Calculated properties

r²SCAN+rVV10 with HSE06 band edges gives a CaWO₄(001)/LiCl(100) junction a VBM of CaWO₄ relative to LiCl of -0.805 eV and a CBM of CaWO₄ relative to LiCl of -3.12 eV.
DFT-r2SCAN gives InMn₂N (I4/mmm, No. 139) an average volume per atom of 14.5 Å3/atom.
DFT-r2SCAN gives GaCo₄CuSe₈ (F4̄3m, No. 216) a shortest Co–Se bond length of 2.36 Å, a shortest Cu–Se bond length of 2.41 Å and a shortest Ga–Se bond length of 2.42 Å.
DFT-r2SCAN predicts that Nb₃₂FeBa₃O₅₆ (P1, No. 1) has a mass density of 6.25 g/cc and a cohesive energy of the solid of 6.79 eV/atom.
DFT-r2SCAN gives FeZr₃Sc (Pnma, No. 62) a scandium 3d density of states at the Fermi energy per eV per scandium atom of 0.83, a zirconium 4d density of states at the Fermi energy per eV per zirconium atom of 0.84 and an iron 3d density of states at the Fermi energy per eV per iron atom of 0.34.
DFT-r2SCAN gives Al₃W₄Ti₂C₃ (C2/c, No. 15) a shortest W–C bond length of 2.09 Å, a shortest Ti–C bond length of 2.12 Å and a shortest W–Al bond length of 2.78 Å.
MACE-MPA-0 (machine-learned potential) gives Ba2LaTaO6 (R-3) (+1.6% uniaxial strain along [1-100]) (remark: doubtful: the cells may differ in a second way, such as a distortion that only some of them made, so their differences needn't come from the stated change) a lowest optical phonon frequency at Γ (imaginary shown as negative) of 62.06 cm^-1.
r²SCAN+rVV10 gives Sn₂Cs₃Br₇ (I4/mmm, No. 139) an energy separation between the two highest valence bands of 0.42 eV.
DFT-r2SCAN predicts that BaRhIn4 (Cmcm) has a L* (CIELAB colour) of 83, a color coordinate a* of 0.00, a color parameter b* of 5 and a colour coordinate C* (CIELAB) of 5.
r²SCAN+rVV10 predicts that BiLi₄Rb₂Sb (Pmm2, No. 25) has a hole effective mass along a of 0.17 m0, a m_h* (∥ b) of 0.75 m0 and a c-axis hole mass m_h,c of 13 m0.
DFT-r2SCAN predicts that HgRh₂Ca₂ (Immm, No. 71) has a lowest optical phonon frequency at Γ (imaginary shown as negative) of 75.15 cm^-1.
r²SCAN+rVV10 with HSE06 band edges gives a rhombohedral MoS₂(0001)/SnO₂(101) junction a VBM of MoS₂ relative to SnO₂ of 2.32 eV and a CBM of MoS₂ relative to SnO₂ of 0.881 eV.
DFT-r2SCAN predicts that iron mononitride (F4̄3m, No. 216) has a convex hull distance ΔE_hull of 0.0 meV atom⁻¹, a cohesive energy of the solid of 4.88 eV/atom and a mass density of 5.30 g/cc.
DFT-r2SCAN predicts that Ga₃ZnMg (P2₁/m, No. 11) has a Zn quadrupolar coupling constant C_Q (absolute value) of 7.19 MHz and a Zn NQR frequency ν_NQR (highest line) of 1.95 MHz.
DFT-HSE06 gives Ra2EuB6O12 (R-3) a theoretical electronic band gap of 1.96 eV.
r²SCAN+rVV10 shifted to the HSE06 gap predicts that C₈H₉NO₆ (P1̄, No. 2) has a threshold energy for direct absorption of 1 per micrometer of 3.88 eV, a theoretical absorption onset energy minus bandgap of 0.05 eV, a threshold energy for direct absorption of 10 per micrometer of 4.17 eV, a linear absorption coefficient (direct transitions, 589 nm) of 0.00 per μm and an ideal solar cell efficiency for a 0.5 μm thick absorber with direct absorption only of 0.1 %.
r²SCAN with spin–orbit coupling predicts that electrons in CuAlS2 (P-4m2) has a Seebeck coefficient S at T = 900 K and doping concentration 1e+18 cm⁻³ of -567 μV K⁻¹, a Seebeck coefficient S at T = 900 K and doping concentration 1e+19 cm⁻³ of -375 μV K⁻¹, a Seebeck coefficient S at T = 900 K and doping concentration 1e+20 cm⁻³ of -214 μV K⁻¹ and a Seebeck coefficient S at T = 900 K and doping concentration 1e+21 cm⁻³ of -118 μV K⁻¹.
DFT-r2SCAN gives ScBi₂YO₆ (R3, No. 146) (remark: signs depend on the cell's orientation) a nonlinear optical coefficient d31 of 7.18 pm/V, a nonlinear optical coefficient d33 of 6.73 pm/V, a nonlinear optical coefficient d22 of 1.75 pm/V and a nonlinear optical coefficient d11 of 1.20 pm/V.
DFT-HSE06 gives TaSnLuBa₃O₉ (P3m1, No. 156) a total magnetic moment per atom of 0.00 μB per atom.
DFT-r2SCAN predicts that BiInCsH (P3m1, No. 156) has an average volume per atom of 33.7 Å3/atom.
DFT-r2SCAN predicts that Ca on Hf's site next to Ca on Hf's site in monoclinic HfO2 (P21/c) (remark: the host may rearrange around Ca_Hf–Ca_Hf(-1); the host may rearrange around Ca_Hf–Ca_Hf(-2)) has a (2−/−) charge transition level above the VBM of 0.42 eV.
r²SCAN+U gives CeNa₂RbCl₆ (R3, No. 146) a splitting between the top valence band and the next same-spin band of 2.04 eV and an E_VBM − E_VBM(opposite spin) of 2.04 eV.
r²SCAN+rVV10 gives the (100) laurionite-type barium hydroxide iodide surface (terminated by I over O, from the bulk band edges) a surface ionization energy of 6.87 eV.
DFT-r2SCAN predicts that InAu₂Sc (Fm3̄m, No. 225) has a theoretical electronic band gap of 0.00 eV.
DFT-HSE06 predicts that Ni₃K₂S₄ (Fmmm, No. 69) has a theoretical electronic band gap of 2.15 eV.
DFT-r2SCAN predicts that Mg₂K₂Si₂O₇ (P3̄1m, No. 162) has an O c-axis RMS displacement at 298 K of 0.074 Å and a √⟨u_⊥c²⟩ of O at 298 K of 0.075 Å.
DFT-r2SCAN predicts that hexagonal Laves phase Mg₂Ca has a K_0 of 32 GPa. Experiment gives Mg2Ca (P63/mmc) a bulk modulus of 31.5 GPa (single crystal, Hill average of measured single-crystal elastic constants).
DFT-HSE06 predicts that ZnCa₂AsP (Cmc2₁, No. 36) has a clamped-ion dielectric permittivity ε(∞) of 8.35, a refractive index n of 2.89, a n_max − n_min of 0.040, a reflectivity below the band gap of 0.236 and an electronic polarisability of 19.4 Å³ per formula unit.
r²SCAN with HSE06 band edges predicts that a vacancy on the arsenic sublattice in PbAgAsS₃ (P2₁/c, No. 14) (under the most favorable growth conditions for the defect) has a charge-state +2 formation energy (E_F at the VB maximum) of -0.17 eV, a charge-state +1 formation energy (E_F at the VB maximum) of -0.02 eV, a charge-state 0 formation energy (E_F at the VB maximum) of 1.30 eV, a charge-state -1 formation energy (E_F at the VB maximum) of 2.22 eV and a charge-state -3 formation energy (E_F at the VB maximum) of 4.70 eV.
DFT-r2SCAN predicts that La2NbO5 (Pnma) has a logarithmic volume derivative of the magnetic moment of 0.07 and a K of 118 GPa.
DFT-r2SCAN gives ZnZr₂C (R3̄m, No. 166) a resistivity × MFP, worst axis of 31.5 ×10⁻¹⁶ Ω m².
DFT-r2SCAN predicts that Hf2ZnN (Cmcm) has an unscreened Drude ħω_p of 3.52 eV, an unscreened plasma energy (minimum over polarisation directions) of 2.76 eV, a position of the lowest plasmon resonance of 16.09 eV, an absorptance averaged over the solar spectrum in the opaque limit of 45 %, a visible light transmittance of a 10 nm film of 22 % and a hyperbolic bandwidth of 0.00 eV.